Simulation summary

r²SCAN+rVV10 shifted to the HSE06 gap run on SnHgNa2Cl6 [R3, #146] finished: ordinary index no at 589 nm (E ⊥ c) = 2.10, nc(589 nm) = 2.11
r²SCAN run on PaAg7Se6 [R3, #146] finished: average QTAIM charge of Ag = 0.26 e, average QTAIM charge of Pa = 2.10 e, average QTAIM charge of Se = -0.66 e
r²SCAN+rVV10 run on C5H13Cl3N2Zn [P2_1, #4] finished: elastic stiffness C11 = 19.1 GPa, elastic stiffness C12 = 5.6 GPa, elastic stiffness C13 = 13.1 GPa, elastic stiffness C22 = 35.2 GPa, elastic stiffness C23 = 12.2 GPa, elastic stiffness C33 = 27.9 GPa
HSE run on VCoS3 [P2_1/m, #11] finished: calculated Eg (direct) = 1.45 eV
HSEsol run on Na2WO4 [Fd-3m] finished: static εr = 5.9 [experiment: static permittivity = 5.6 (powder, microwave dielectric measurement at 13.1 GHz)]
G₀W₀@r²SCAN (with r²SCAN's spin-orbit coupling added) run on PbTi2O6 [C2/m] finished: calculated minimum direct band gap (G0W0+SOC) = 2.44 eV, calculated ΔEg (direct minus fundamental, SOC-corrected G0W0) = 0.18 eV
r²SCAN run on La2Si3O9 [P6_3/m, #176] finished: frequency of the most intense IR-active phonon = 936 cm-1, band strength A of the most intense IR absorption = 3269 km/mol, IR intensity summed over all modes = 11584 km/mol, highest polar LO phonon frequency = 1088 cm-1
r²SCAN+rVV10 run on AlCuGeTe4 [I-4, #82] finished: number of electrons in occupied 3d states per Cu atom = 9.8, barycentre of the filled part of the Cu 3d band referenced to the valence band edge Ev = -2.17 eV, number of electrons in occupied 3p states per Al atom = 1.9, number of electrons in occupied 4s states per Ge atom = 1.5, barycentre of the filled part of the Ge 4s band referenced to the valence band edge Ev = -9.47 eV, number of electrons in occupied 4p states per Ge atom = 2.5
r²SCAN run on SnNi5 [Cmmm, #65] finished: net spin moment = 0.35 Bohr magnetons per atom
r²SCAN run on δ-PbRbI3 finished: heat of formation = -1.32 eV/atom
r²SCAN run on Cr5As [C2/m, #12] finished: principal EFG component Vzz at the As site = -8.72 ×10²¹ V/m², EFG asymmetry parameter η at the As site = 0.41, magnitude of the As quadrupole coupling constant = 65.6 MHz, highest pure quadrupole resonance frequency of arsenic = 33.7 MHz
r²SCAN run on SrTeO3 [Pnma, #62] finished: average volume of strontium atoms by Bader partitioning = 17.3 Å3, average volume of tellurium atoms by Bader partitioning = 19.1 Å3, average volume of oxygen atoms by Bader partitioning = 16.7 Å3